Computed values

compound; space group; case; method; result; lab value
tetragonal lead monoxide; -; -; r2SCAN+rVV10; volume per atom 19.8 Å3/atom; volume = 19.88 Å³/atom (300 K, diffraction)
Ga3Ag8; C2/m, No. 12; -; r2SCAN meta-GGA; "free-carrier plasma energy without interband screening 6.98 eV; minimum Drude plasma frequency over polarization directions 6.51 eV; plasmonic quality factor −ε1/ε2 at 633 nm 1.2; absorptance averaged over the solar spectrum in the opaque limit 21 %; daylight transmittance of a 10 nm film 28 %; width of the hyperbolic region 0.00 eV"; -
AlLaSr; P63/mmc, No. 194; -; r2SCAN meta-GGA; volume per atom 33.5 Å3/atom; -
Ag4ScY; P4/mmm, No. 123; -; r2SCAN meta-GGA; B0 90 GPa; -
In5AgS8; P-42m, No. 111; absolute temperature 600 K; r2SCAN+rVV10; "median speed of the phonons responsible for heat conduction along the easiest heat-flow direction 1.2 km s⁻¹; median lifetime of phonons carrying heat along the best-conducting direction 3.9 ps"; -
Sc3CoAu2; P4/mmm; -; DFT (PBEsol); lowest ω_opt(Γ) (< 0 if imaginary) 54.74 1/cm; -
K2NaYF6; Fm-3m; -; r2SCAN meta-GGA; "∂Eg/∂p 104 meV/GPa; calculated ∂Eg/∂(ln V) -4.40 eV; calculated hydrostatic deformation potential of the lowest direct gap (dE/d ln V) -4.40 eV; inverse volume compressibility 42.2 GPa"; -
BeZn3S2Se2; R3m; -; r2SCAN meta-GGA; "lowest ω_opt(Γ) (< 0 if imaginary) 50.67 1/cm; mean electronic dielectric constant ε∞ 5.720; n_avg (long-wavelength limit, mean over directions) 2.392; birefringence (ne − no) 0.015"; -